| compound | unit cell volume [Å³], lab-measured |
|---|---|
| C8H6CdCl2N4 (Cmcm, Z = 4, 223 K, diffraction) | 1032 |
| Sr2ZrMnO6 (Fm-3m, 40 atoms per cell, polycrystal, X-ray diffraction) | 481.9 |
| Li3N (Li3N type, hP4, P6/mmm, 4 atoms per cell) | 45.25 |
| KVCl3 (hexagonal, CsNiCl3 type, P63/mmc, 10 atoms per cell) | 246.6 |